| Compound | Symmetry | System | Theory | Remark | Result | measured |
|---|---|---|---|---|---|---|
| Na2FeTeO6 | #1 | - | r2SCAN+U | the magnetic order is undecided | maximum atomic magnetic moment μ_max 3.41 μB; magnetic polarization J 0.38 T; FM stabilisation energy against the most favourable competing order 0.0 meV per magnetic atom | - |
| AgCaO2 | #67 | - | r2SCAN+rVV10, from the optical spectrum | - | intraband plasma frequency 2.98 eV | - |
| 3C-silicon carbide | #216 | +4.5% biaxial strain in the (110) plane | DFT-PBEsol | - | volume per atom 11.2 Å³/atom | unstrained SiC (F-43m): volume = 10.35 Å³/atom (diffraction) |
| KNaMo2O7 | P21 | - | r2SCAN+rVV10 | - | heat of formation -2.22 eV per atom | - |
| Ag10P2S8I3Cl | #8 | - | DFT (r2SCAN) | - | volume per atom 23.4 Å³/atom | - |
| Mg2In | #141 | - | DFT (r2SCAN) | - | heat of formation -0.12 eV per atom | - |
| LiBeCl3 | #12 | - | DFT (LDA) | - | attenuation length at a wavelength of 30.4 nm from time-dependent DFT 350.9 nm; attenuation length at a wavelength of 58.4 nm from time-dependent DFT 11.1 nm; reflectance at a wavelength of 30.4 nm from time-dependent density functional theory 0.33 %; reflectance at a wavelength of 58.4 nm from time-dependent density functional theory 8.6 %; α⁻¹(30.4 nm)/α⁻¹(58.4 nm) 31.7 | - |
| half-Heusler VCoSn | F-43m | - | DFT-PBEsol | - | minimum optical phonon frequency ω_min at the Γ point (imaginary modes negative) 228.5 1/cm; Δn (ne − no) 0.000 | - |
| K3BrO | Pm-3m | - | DFT-PBEsol | - | mass per unit volume 2.555 g cm⁻³; average nearest-neighbor distance 2.802 angstrom; unit-cell parameter a 5.175 angstrom; mean distance d_avg of the 12 nearest atoms from the Br site 3.659 angstrom | - |
| CdI2-type zirconium ditelluride | - | - | DFT-PBE | - | magnetic moment 0.00 Bohr magnetons per atom | - |
| PbAuI7 | #15 | - | DFT-PBE | - | calculated band-gap energy 0.53 eV | - |
| Gd3Ni2 | #148 | - | DFT (r2SCAN) | - | heat of formation -0.24 eV per atom | - |
| Ni6Be2H3 | P4/mmm | - | phonons alone in r2SCAN, at 300 K | - | r2SCAN electron mean free path at 300 K 13.4 nm | - |
| AgSbS2 | Fdd2 | - | r2SCAN+rVV10 | - | magnetic moment 0.00 Bohr magnetons per atom | - |
| NaCa2BiH2 | #63 | - | DFT (r2SCAN) | - | calculated Kane parameter Ep for the transition across the lowest direct bandgap 0.00 eV; calculated optical absorption edge minus bandgap 0.18 eV | - |
| boron nitride | #42 | - | DFT (LDA) | - | volume per atom 8.7 Å³/atom | BN (F-43m): volume = 5.91 Å³/atom (diffraction) |
| KNi2Se2 | #139 | double counting: fixed, kelvin: 600 | PBEsol+DMFT at 600 K with a fixed double counting | - | proportion of states on the magnetic ions at the poorer edge of the DMFT band gap, defined as 0 if the gap is absent or set by a broad band 0.0 % | - |
| HfRhGe | #189 | - | isotropic Eliashberg theory in r2SCAN | - | r2SCAN-based critical temperature within the isotropic Migdal–Eliashberg formalism 3.2 K | - |
| YbPdIn2 | Cmcm | - | DFT (r2SCAN) | - | mass per unit volume 9.48 g cm⁻³; decomposition energy ΔEd (compound minus competing phases) -38 meV atom⁻¹; E_coh 3.46 eV per atom; electronic DOS g(EF) 0.72 per eV per atom | - |
| Fe3AlO6 | #7 | - | DFT (r2SCAN) | - | mass per unit volume 4.74 g cm⁻³; E_coh 5.52 eV per atom | - |
| GaSe | - | sheet, two layers, turned 180°, Se over a hollow | PBE+D3(BJ) | - | conduction band minimum below the vacuum level 3.99 eV | - |
| LaRh4Al6 | #187 | - | DFT (r2SCAN) | - | heat of formation -0.85 eV per atom | - |
| MnFeGe4 | I422 | -2% biaxial strain in the (100) plane | DFT-PBEsol | - | unit-cell parameter c 4.805 angstrom; mass per unit volume 8.206 g cm⁻³; average nearest-neighbor distance 2.461 angstrom; d_min(Ge–first shell) 2.490 angstrom; longest Ge bond length in the first coordination shell 3.145 angstrom; out-of-plane strain normal to (100) 0.936 % | - |
| NiPtO4 | #10 | 2D form, 1 layer | rev-vdW-DF2 | - | cleavage energy 0.33 J/m² | - |
| Ru2Ge3 | I4/mmm | - | DFT-PBEsol | - | minimum optical phonon frequency ω_min at the Γ point (imaginary modes negative) 101.6 1/cm | - |
| AuCu3-type YIn3 | #221 | - | DFT (r2SCAN) | - | mass per unit volume 7.31 g cm⁻³; decomposition energy ΔEd (compound minus competing phases) -97 meV atom⁻¹; electronic DOS g(EF) 0.48 per eV per atom | - |
| lithium hexafluorophosphate | #148 | - | DFT-PBEsol | - | elastic modulus C33 61.35 GPa; elastic modulus C44 22.08 GPa; Poisson's ratio (Hill) 0.141; polycrystalline longitudinal sound velocity 4.003 km/s; isotropic aggregate VS 2.588 km/s; elastic-constant Debye temperature TD 379.6 K | - |
| GeSi11 | #8 | - | Tersoff (force field) | - | minimum optical phonon frequency ω_min at the Γ point (imaginary modes negative) 132.9 1/cm | - |
| Ti2Co3Al | P63/mmc | - | DFT (r2SCAN) | - | maximum atomic magnetic moment μ_max 1.06 μB; magnetic polarization J 0.24 T; magnitude of the spin polarisation of the Fermi-level density of states 40 %; FM stabilisation energy against the most favourable competing order 9 meV per magnetic atom | - |
| MnTiO2F4 | #1 | - | r2SCAN+U | - | modulus of rigidity 58.8 GPa; elastic modulus 124 GPa | - |
| CaTaN2 | P63/mmc | - | DFT (r2SCAN) | - | heat of formation -1.41 eV per atom | CaTaN2 (R-3m): formation enthalpy = -643.7 kJ/mol (powder, high-temperature oxide melt drop solution calorimetry) |
| LiBe3GaS5 | #1 | - | DFT (r2SCAN) | without LO-TO splitting | maximum zone-center phonon frequency (no LO-TO splitting) 592 1/cm | - |